Simulation summary

According to HSE06, monoclinic KClO3 has a heat of formation of -0.69 eV/atom. Experiment gives KClO3 (P21/m) a formation enthalpy of -397.7 kJ/mol, or -0.8244 eV/atom (298.15 K, National Bureau of Standards evaluation of thermochemical measurements).
At the HSE06 level, PbSi5C6 in P31m (remark: doubtful: it includes the strain energy of another functional's geometry) shows a heat of formation of 0.05 eV/atom.
According to r2SCAN, TiTaMo2 in F-43m has a heat of formation of -0.05 eV/atom.
At the RPA@r²SCAN level, CaCuBi in F-43m shows a heat of formation of -0.56 eV/atom.
According to r²SCAN+rVV10, RuZnB in Fddd has a heat of formation of -0.11 eV/atom.
According to r2SCAN, Y3Pd in Pnma has a heat of formation of -0.48 eV/atom.
At the r2SCAN level, Pt4Zn3Ga in I4/mmm shows a heat of formation of -0.64 eV/atom.
According to LDA, CrPt6Sn in P4/mmm (remark: doubtful: it includes the strain energy of another functional's geometry) has a heat of formation of -0.24 eV/atom.
According to r²SCAN+D4, InGa3PAs3 in Amm2 has a heat of formation of -0.40 eV/atom.
At the r2SCAN level, Li3InU3Se8 in R-3m shows a heat of formation of -1.41 eV/atom.
According to r2SCAN, ScMg2Au in Cmcm has a heat of formation of -0.46 eV/atom.
At the r2SCAN level, scheelite-type ZrGeO4 shows a heat of formation of -2.80 eV/atom.
At the r²SCAN+U+rVV10 level, V2O5 in C2/m shows a heat of formation of -2.23 eV/atom. As measured, V2O5 (Pmmn) has a formation enthalpy of -380.6 kcal/mol (298 K).
At the HSE06 level, wollastonite-type CaGeO3 shows a heat of formation of -2.40 eV/atom. In the lab, CaGeO3 (P-1) shows a formation enthalpy of -1280 kJ/mol (298 K, thermochemical tables).
At the r²SCAN+U level, KWF6 in P-1 shows a heat of formation of -2.95 eV/atom. Experimentally, KWF6 (phase not stated) has a formation enthalpy of -2224 kJ/mol (single crystal).
At the r2SCAN level, LiAuH2 in R-3m shows a heat of formation of -0.28 eV/atom.